DFT results

calcium lanthanum telluride (CaLa2Te4) in R-3m, no. 166
functional: HSE06 hybrid DFT
calculated smallest direct gap: 2.34 eV

strontium cerium fluoride (Sr2CeF8) in I-42m, no. 121
functional: HSE06 hybrid DFT
calculated smallest direct gap: 4.97 eV
calculated Eg (with SOC): 4.84 eV
calculated smallest same-k valence-to-conduction gap with SOC: 4.84 eV

potassium lutetium iron oxide (KLuFeO3) in Cmcm, no. 63
functional: r2SCAN+U
calculated smallest direct gap: 2.01 eV

indium gallium arsenide (In2GaAs3) in P3m1, no. 156
functional: HSE06 hybrid DFT
calculated smallest direct gap: 0.39 eV
calculated Eg (with SOC): 0.27 eV

cesium plutonium fluoride (CsPu2F8) in C2/m, no. 12
functional: HSE06 hybrid DFT
calculated smallest direct gap: 0.38 eV

Ca7RuN6 in Pbcn
functional: HSE06 hybrid DFT
calculated smallest direct gap: 1.18 eV
calculated Eg (with SOC): 1.19 eV

YbBiCl6 in C2
functional: HSE06 hybrid DFT
calculated smallest direct gap: 2.87 eV

neptunium tantalum nitride (NpTa2N5) in Cmcm, no. 63
functional: HSE06 hybrid DFT
calculated smallest direct gap: 2.08 eV

cerium indium sulfide (CeIn3S6) in P21/m, no. 11
functional: r2SCAN meta-GGA
calculated smallest direct gap: 0.37 eV

Rb2IClF6 in P1
functional: HSE06 hybrid DFT
calculated smallest direct gap: 4.70 eV
calculated Eg (with SOC): 4.30 eV
calculated smallest same-k valence-to-conduction gap with SOC: 4.33 eV

Na2Y2UTe6 in C2/m
functional: HSE06 hybrid DFT
calculated smallest direct gap: 1.74 eV

moschelite (HgI) in I4/mmm, no. 139
functional: r2SCAN+rVV10
calculated smallest direct gap: 2.18 eV
calculated Eg (with SOC): 1.64 eV
measured: band gap = 2.37 eV (at 300 K, by optical absorption, on a single crystal)

Sm6TcO12 in R-3
functional: HSE06 hybrid DFT
remark: 4f levels left out
calculated smallest direct gap: 1.62 eV

cadmium scandium oxide (CdSc2O4) in Fd-3m, no. 227
functional: r2SCANh
calculated smallest direct gap: 4.31 eV
volumetric mass density: 4.88 g/cm^3
ΔE vs. competing phases: -3 meV/atom

KAgPtF6 in P-31c
functional: HSE06 hybrid DFT
calculated smallest direct gap: 4.00 eV
calculated Eg (with SOC): 3.89 eV
calculated smallest same-k valence-to-conduction gap with SOC: 3.99 eV

LiAt in P63mc, no. 186
functional: HSE06 hybrid DFT
calculated smallest direct gap: 4.11 eV
calculated Eg (with SOC): 3.12 eV
calculated smallest same-k valence-to-conduction gap with SOC: 3.12 eV

AgMgInF6 in P42nm
functional: HSE06 hybrid DFT
calculated smallest direct gap: 3.86 eV
calculated Eg (with SOC): 3.55 eV

MgSeO3 in Pnma, no. 62
functional: GW (G0W0@r2SCAN)
calculated smallest direct gap: 7.10 eV
quasi-particle pole strength at the valence band top: 0.80
quasi-particle pole strength at the conduction band bottom: 0.83
calculated Eg (with SOC): 6.77 eV
calculated smallest same-k valence-to-conduction gap with SOC: 7.09 eV

PrP5 in P21/m
functional: HSE06 hybrid DFT
remark: 4f levels left out
calculated smallest direct gap: 1.44 eV

α-GeSe in Pnma
functional: HSE06+D3
calculated smallest direct gap: 1.41 eV
volumetric mass density: 5.42 g/cm^3
ΔE vs. competing phases: -42 meV/atom
measured: smallest direct gap = 1.15 eV (single crystal, room-temperature absorption), density = 5.529 g/cm³ (orthorhombic)

radium lanthanum cobalt oxide (RaLaCo2O5) in C2/m, no. 12
functional: HSE06 hybrid DFT
calculated smallest direct gap: 2.76 eV
calculated Eg (with SOC): 2.23 eV

CuAlSiSe4 in I-4, no. 82
functional: HSE06 hybrid DFT
calculated smallest direct gap: 3.16 eV

BaCuSF in P4/nmm, no. 129
functional: HSE06 hybrid DFT
calculated smallest direct gap: 2.83 eV
calculated Eg (with SOC): 2.83 eV
volumetric mass density: 5.45 g/cm^3
ΔE vs. competing phases: -8 meV/atom
measured: band gap = 3.2 eV (optical measurement), optical gap = 3.2 eV (at about 300 K)

Ca5(BO3)3F in Cm, no. 8
functional: GW (G0W0@r2SCAN)
calculated smallest direct gap: 7.32 eV
quasi-particle pole strength at the valence band top: 0.80
quasi-particle pole strength at the conduction band bottom: 0.87